We ran r2SCAN with spin–orbit coupling on electrons in Mg3MoO6 (R-3) and found that its highest power factor over relaxation time (300 K) is 19 ×10¹⁰ W/(m K² s), its highest power factor over relaxation time (600 K) is 22 ×10¹⁰ W/(m K² s) and its highest power factor over relaxation time (900 K) is 21 ×10¹⁰ W/(m K² s).
We ran r2SCAN+rVV10 on hydrogen iodide (C2/c) (remark: without LO-TO splitting) and found that its top optical phonon is 2044 cm⁻¹.
When a pair of Mn_Zn and Zn_Mn antisite defects in Mn$_3$ZnC (Pm-3m) (charge: 0) is calculated with DFT-r2SCAN, the energy to exchange two nearby atoms is 1.30 eV.
We ran DFT (LDA) on a (111) slab of body-centered cubic vanadium (slab thickness = 12.0 Å) and found that its calculated band gap is 0.00 eV. Measurements on bulk V (Im-3m) find a band gap of 0 eV (a metal, no gap).
We ran r2SCAN+rVV10 on MgGaAlTe$_2$Se$_2$ (P1) and found that its isochoric specific heat at 298 K is 0.304 J/(g K).
We ran r2SCAN+U on Sr$_3$LaBiCu$_2$HgO$_{10}$ (P1) and found that its sizes of spin moments (with spin-orbit coupling, Cu) is 0.55 μB.
When Sr$_2$NiZn (R3m) is calculated with r2SCAN+rVV10, the states at the Fermi level is 0.62 per eV per atom.
When ScOF (Pbca) is calculated with DFT-r2SCAN, the mean electron mass is 4.70 electron masses.
When YCu$_3$S$_3$ (R-3) is calculated with GW (G₀W₀@r2SCAN), the quasiparticle weight at valence top is 0.73 and the quasiparticle weight at conduction bottom is 0.77.
When the triclinic HfZrO$_4$(101) [baddeleyite (-101)]/trigonal Ag$_2$BaS$_2$(10-11) interface is calculated with r2SCAN+rVV10, the work of separation is 0.87 J/m², the shortest distance across is 2.42 Å and the interface dipole is 0.96 eV.
When Sr8Mg2Ga (C2/m) is calculated with DFT-r2SCAN, the states at the Fermi level per eV per atom of its element (Sr 4d) is 0.65, the states at the Fermi level per eV per atom of its element (Ga 4s) is 0.020 and the states at the Fermi level per eV per atom of its element (Ga 4p) is 0.49.
We ran r2SCAN+rVV10 with HSE06 band edges on Sb$_{Te}$ in BiGaTe (Cm) (site at 0.25 0 0.68, multiplicity 2, Wyckoff letter a) and found that its unpaired electrons (charge 0) is 1 and its unpaired electrons (charge -1) is 0.00.
We ran DFT-r2SCAN on FeNiAs$_4$ (P2/m) and found that its mean Bader basin volume (Fe) is 10.8 Å³, its mean Bader basin volume (Ni) is 11.4 Å³ and its mean Bader basin volume (As) is 18.1 Å³.
When MgPt$_7$Ge$_2$ (I4/mmm) is calculated with DFT-r2SCAN, the bulk modulus is 201 GPa.
When Li4SnPbI8 (P-1) is calculated with DFT-r2SCAN (remark: doubtful: it includes the strain energy of another functional's geometry), the energy of formation is -1.17 eV per atom.
We ran DFT-r2SCAN on Al4C3 (P-3m1) and found that its calculated band gap is 0.83 eV. In the lab, Al4C3 (R-3m) shows a band gap of 3.0 eV (approximate value).
When dilute-limit Ba incorporation in Heusler Co$_2$MnSi (Fm-3m) is calculated with DFT-r2SCAN (remark: it replaces Mn; with a chemical potential of -1.0 eV for the replaced atom), the heat of solution from its element is 6.69 eV.
When CsKGeF6 (P312) is calculated with DFT-r2SCAN, the volume is 21.1 Å³ per atom.
We ran DFT-r2SCAN on Ba$_3$Pd$_7$Cu$_2$ (R-3m) and found that its nearest neighbours (Pd–Cu) is 2.59 Å, its nearest neighbours (Pd–Pd) is 2.80 Å, its nearest neighbours (Ba–Pd) is 3.23 Å and its nearest neighbours (Ba–Cu) is 3.24 Å.
When LuFe4Al8 (I4/mmm) is calculated with DFT-PBEsol, the electron phonon coupling lambda (carriers by spin, minority) is 0.38 and the transport electron phonon coupling (carriers by spin, minority) is 0.33.
When CaMg2P2 (P-3m1) is calculated with DD-RSH-CAM, the calculated excess of the least direct gap over the band gap by DD-RSH-CAM is 1.03 eV.
We ran DFT-r2SCAN on MgZrN2 (R-3m) and found that its hole mass (in the ab plane) is 1.1 m_e and its hole mass (along c) is 0.74 m_e.
We ran DFT-HSE06 on the (Cl$_{Se}$ + Cl$_{Se}$) complex in cubic zinc(II) selenide and found that its net spin moment (charge +2) is 0 μB.
When Ti$_2$W (I4/mmm) ((001) in-plane biaxial strain of -3%) is calculated with DFT-HSE06, the lowest optical phonon at the zone centre (negative if imaginary) is 192.8 cm⁻¹.